Laboratory data

When Ba11Sb10 (Immm, Z = 4, diffraction) is measured, the volume of the unit cell is 3240 Å³.
When CuH12C6N2O8 (P-1, 29 atoms per cell, 100 K, diffraction) is measured, the volume of the unit cell is 265 Å³.
Researchers measured CeNi3 (P63/mmc, Z = 6, polycrystal, powder XRD) and found that its volume of the unit cell is 354 Å³.
Researchers measured Co2MnGe (L2_1 Heusler, Fm-3m, 16 atoms per cell) and found that its volume of the unit cell is 189 Å³.